Computed values

- tetragonal bilayer strontium ruthenate, (110) plane strained biaxially by -1%: DFT-r2SCAN density of states within about 0.4 eV of the Fermi level 0.248 states/eV per atom, spin polarisation near the Fermi level -81.77 %, largest spin moment on one atom 1.247 μB, energy relative to the unstrained cell 2.264 meV/atom, mean in-plane stress, positive in tension -2.869 GPa
- FeCo9Pd2 (space group P3m1, trigonal), constrained to the FeCo9Ni2 lattice: DFT-HSE06 (remark: doubtful: the cell isn't fully relaxed) density of states within about 0.4 eV of the Fermi level 0.392 states/eV per atom, spin polarisation near the Fermi level -43.89 %, largest spin moment on one atom 3.162 μB
- Sc4CS3 (space group Cmmm, orthorhombic): WC density of states within about 0.4 eV of the Fermi level 0.333 states/eV per atom
- V2CAsP (space group P2/m): N12-SX density of states within about 0.4 eV of the Fermi level 0.325 states/eV per atom
- In2NSb (space group P3m1, trigonal), constrained to the In2NAs lattice: DFT-PBEsol density of states within about 0.4 eV of the Fermi level 0.306 states/eV per atom
- PtNi2B (space group Cmcm, orthorhombic): v2-sregTM density of states within about 0.4 eV of the Fermi level 0.699 states/eV per atom
- Heusler TiCo2Al (space group Fm-3m), W substituting for Ti, 25% W: DFT-HSE06 (remark: doubtful) density of states within about 0.4 eV of the Fermi level 0.209 states/eV per atom, spin polarisation near the Fermi level 52.82 %, net spin moment of the cell 6 μB, largest spin moment on one atom 1.238 μB
- Rb2MnFeC6N6 (space group Fm-3m), -1% uniaxial strain along [111]: DFT-r2SCAN (remark: doubtful: the cells may be in different spin or electronic states, so their differences needn't come from the stated change) density of states within about 0.4 eV of the Fermi level 0.202 states/eV per atom, spin polarisation near the Fermi level -99.90 %, largest spin moment on one atom 0.998 μB, energy relative to the unstrained cell -3.127 meV/atom, uniaxial stress, positive in tension -0.096 GPa
- MgHf4InC2 (space group P-6m2, hexagonal): DFT-r2SCAN density of states within about 0.4 eV of the Fermi level 0.422 states/eV per atom
- Ti3NbGe8 (space group C222), W substituting for Ti (site 2 of 2), 1 in 6: HSE12s density of states within about 0.4 eV of the Fermi level 0.317 states/eV per atom
- Zr4Ru7Ge6 (space group Im-3m, cubic): HSEsol density of states within about 0.4 eV of the Fermi level 0.222 states/eV per atom
- Hf2SnPtSe8 (space group P2/m, monoclinic), +1.2% strain applied along the [100] axis: r2SCAN+D3(BJ) density of states within about 0.4 eV of the Fermi level 0.216 states/eV per atom, energy relative to the unstrained cell 0.798 meV/atom, uniaxial stress, positive in tension 0.948 GPa
- PtAuCu6 (space group P4/mmm, tetragonal), Ni at the Pt position (Ni_Pt), substituted fraction x = 1/4: DFT-PBEsol density of states within about 0.4 eV of the Fermi level 0.313 states/eV per atom
- Mo3SnS7Te (space group P3m1, trigonal), Sb at the Mo position (Sb_Mo) (site 1 of 3), 8.33% Sb doping: mBEEF density of states within about 0.4 eV of the Fermi level 0.129 states/eV per atom
- Ti3Cu4SiGe (space group P-62m, hexagonal): DFT-r2SCAN density of states within about 0.4 eV of the Fermi level 0.489 states/eV per atom, energy relative to the P-6 order 1.202 meV/atom
- ordered Mg0.5Cd0.5Te (space group C2/m, monoclinic), neutral antisite Mg on the Cd sublattice (Mg_Cd), 48 atoms/cell: DFT-HSE06 (remark: doubtful: the average over energy may be far from the value at the Fermi level itself, and can even change the other way) density of states within about 0.4 eV of the Fermi level 0.171 states/eV per atom
- Sc3RuRh2Ga3 (space group P-62m, hexagonal), neutral antisite Ga on the Rh sublattice (Ga_Rh), 27 atoms/cell: DFT-r2SCAN density of states within about 0.4 eV of the Fermi level 0.622 states/eV per atom
- Co3B (space group I-42m): SOGGA density of states within about 0.4 eV of the Fermi level 1.087 states/eV per atom, spin polarisation near the Fermi level -49.35 %, largest spin moment on one atom 1.278 μB; vs experiment: Co3B (Pnma): ordered moment 1.116 μB (for Co, saturation magnetization)
- ordered Sr0.5Ca0.5Si2 (space group P-3m1, trigonal): vdW-DF-C09 density of states within about 0.4 eV of the Fermi level 0.202 states/eV per atom
- Zn2HgTe3 (space group I212121, orthorhombic): DFT-PBEsol density of states within about 0.4 eV of the Fermi level 0.057 states/eV per atom
- TiMnGa4 (space group P4/mmm, tetragonal): vdW-DF-C09 density of states within about 0.4 eV of the Fermi level 0.341 states/eV per atom
- Cr2AgSe4 (space group I41/amd, tetragonal), Cd at the Ag position (Cd_Ag), substituted fraction x = 1/4: OFR2 density of states within about 0.4 eV of the Fermi level 0.354 states/eV per atom, spin polarisation near the Fermi level 56.38 %, net spin moment of the cell 21.72 μB, largest spin moment on one atom 2.950 μB
- CaB2NbO6 (space group R-3, rhombohedral): DFT-r2SCAN density of states within about 0.4 eV of the Fermi level 0.680 states/eV per atom
- ZrCrSi4C6 (space group Pmm2, orthorhombic), -3% axial strain along [001] at fixed cross-section: r2SCAN-L density of states within about 0.4 eV of the Fermi level 0.186 states/eV per atom, spin polarisation near the Fermi level 32.55 %, largest spin moment on one atom 1.799 μB